## gadolinium neptunium oxide (GdNpO₅) [C2/c]
r2SCAN meta-GGA results
largest spin moment within a sphere: 6.86 μB

## FePdAl₂ intermetallic [P4/mmm]
r2SCAN meta-GGA results
largest spin moment within a sphere: 1.38 μB

## F₅SVZn [P1̄]
r2SCAN+U results
largest spin moment within a sphere: 1.46 μB

## Hf₆VBi₂ intermetallic [P6̄2m]
r2SCAN meta-GGA results
largest spin moment within a sphere: 0.72 μB

## cesium protactinium neptunium selenide (Cs₂PaNpSe₆) [Fm3̄m]
r2SCAN+rVV10 results
largest spin moment within a sphere: 2.94 μB

## Ba2Cr3As2O2 [I4/mmm]
r2SCAN meta-GGA results
largest spin moment within a sphere: 3.13 μB
expt.: ordered moment 2.298 μB (for Cr, neutron powder diffraction)

## Y₆Fe₂Zn intermetallic [Immm]
r2SCAN meta-GGA results
largest spin moment within a sphere: 2.41 μB

## Na2LiNp3S6 [C2/m]
r2SCAN meta-GGA results
largest spin moment within a sphere: 3.66 μB